Computed values

When RbMnAcBr₆ (space group P3̄1c, No. 163) is calculated with r2SCAN+U+rVV10, the largest magnetic moment from the spin density integrated over an atomic sphere is 4.58 μ_B. When Tl2CaMnCl6 (space group R-3) is calculated with r2SCAN+U+rVV10, the largest magnetic moment from the spin density integrated over an atomic sphere is 4.48 μ_B. We ran r2SCAN+U+rVV10 on PbMgMnBr6 (space group P-31c) and found that its largest magnetic moment from the spin density integrated over an atomic sphere is 4.55 μ_B. We ran r2SCAN meta-GGA on HfVNi₂Cu₂Al₂ (space group P4̄m2, No. 115) and found that its largest magnetic moment from the spin density integrated over an atomic sphere is 0.48 μ_B. When NiV₂Te₂O₁₀ (space group P1̄, No. 2) is calculated with r2SCAN+U, the largest magnetic moment from the spin density integrated over an atomic sphere is 1.69 μ_B. We ran r2SCAN meta-GGA on Y₇Zn (space group P4/mmm, No. 123) and found that its largest magnetic moment from the spin density integrated over an atomic sphere is 0.29 μ_B. When La₁₀GaSi₅ (space group C2, No. 5) is calculated with r2SCAN meta-GGA, the largest magnetic moment from the spin density integrated over an atomic sphere is 0.09 μ_B. When FeNi₄Zn₅ (space group P4/mmm, No. 123) is calculated with r2SCAN meta-GGA, the largest magnetic moment from the spin density integrated over an atomic sphere is 2.81 μ_B. When CsRbMn2Br6 (space group C2/c) is calculated with r2SCAN+U+rVV10, the largest magnetic moment from the spin density integrated over an atomic sphere is 4.40 μ_B and the energy by which the best altermagnetic configuration is favored over the best non-altermagnetic one is -0.1 meV per magnetic atom. We ran r2SCAN meta-GGA on Ba₂RhOF₆ (space group Cc, No. 9) and found that its largest magnetic moment from the spin density integrated over an atomic sphere is 0.23 μ_B, its splitting between spin-up and spin-down bands averaged over the top 1 eV of filled states is 0.009 eV, its splitting between spin-up and spin-down bands averaged over the bottom 1 eV of empty states is 0.012 eV and its energy by which the best altermagnetic configuration is favored over the best non-altermagnetic one is -0.1 meV per magnetic atom. We ran r2SCAN meta-GGA on MnZrSe₃ (space group C2/m, No. 12) and found that its largest magnetic moment from the spin density integrated over an atomic sphere is 4.37 μ_B. We ran r2SCAN meta-GGA on Hf2Co5B4 (space group Fmmm) and found that its largest magnetic moment from the spin density integrated over an atomic sphere is 0.57 μ_B. We ran r2SCAN+U on CaAc₂VO₆ (space group P2₁/c, No. 14) and found that its largest magnetic moment from the spin density integrated over an atomic sphere is 0.78 μ_B and its energy by which the best altermagnetic configuration is favored over the best non-altermagnetic one is -1.9 meV per magnetic atom. We ran r2SCAN meta-GGA on AgPtAsO₆ (space group P3̄1c, No. 163) and found that its largest magnetic moment from the spin density integrated over an atomic sphere is 0.43 μ_B, its splitting between spin-up and spin-down bands averaged over the top 1 eV of filled states is 0.027 eV, its splitting between spin-up and spin-down bands averaged over the bottom 1 eV of empty states is 0.021 eV, its maximum current spin polarization is 0.0 % and its energy by which the best altermagnetic configuration is favored over the best non-altermagnetic one is 13 meV per magnetic atom. We ran r2SCAN meta-GGA on U2N2Se (space group P-3m1) and found that its largest magnetic moment from the spin density integrated over an atomic sphere is 1.55 μ_B. Experimentally, U2N2Se (P-3m1) has an ordered moment of 2.3 μB (for U, at 4 K, by neutron diffraction). When MnThI6 (space group P-31m) is calculated with r2SCAN+U+rVV10, the largest magnetic moment from the spin density integrated over an atomic sphere is 4.62 μ_B. When CrN (space group Cmcm, No. 63) is calculated with r2SCAN meta-GGA, the largest magnetic moment from the spin density integrated over an atomic sphere is 2.19 μ_B and the energy by which the best altermagnetic configuration is favored over the best non-altermagnetic one is -214 meV per magnetic atom. When CrN (phase not stated) is measured, the ordered moment is 2.4 μB (for Cr, 77 K). We ran r2SCAN meta-GGA on ScMnNiP2 (space group I-4m2) and found that its largest magnetic moment from the spin density integrated over an atomic sphere is 2.68 μ_B. When CsCuPuTe₃ (space group Cmcm, No. 63) is calculated with r2SCAN+rVV10, the largest magnetic moment from the spin density integrated over an atomic sphere is 4.55 μ_B. We ran r2SCAN meta-GGA on NbCrB₃ (space group Cmcm, No. 63) and found that its largest magnetic moment from the spin density integrated over an atomic sphere is 1.69 μ_B. When BaCuPuSe₃ (space group Cmcm, No. 63) is calculated with r2SCAN+rVV10, the largest magnetic moment from the spin density integrated over an atomic sphere is 4.80 μ_B. When WOI₃ (space group P4₂/mnm, No. 136) is calculated with r2SCAN+U+rVV10, the largest magnetic moment from the spin density integrated over an atomic sphere is 0.48 μ_B, the splitting between spin-up and spin-down bands averaged over the top 1 eV of filled states is 0.018 eV, the splitting between spin-up and spin-down bands averaged over the bottom 1 eV of empty states is 0.003 eV and the energy by which the best altermagnetic configuration is favored over the best non-altermagnetic one is 0.9 meV per magnetic atom. When Cu3(PF6)F6 (space group Im-3m) is calculated with r2SCAN meta-GGA, the largest magnetic moment from the spin density integrated over an atomic sphere is 0.86 μ_B. We ran r2SCAN+U on NaTlCu2F8 (space group I422) and found that its largest magnetic moment from the spin density integrated over an atomic sphere is 0.79 μ_B and its energy by which the best altermagnetic configuration is favored over the best non-altermagnetic one is -1.5 meV per magnetic atom.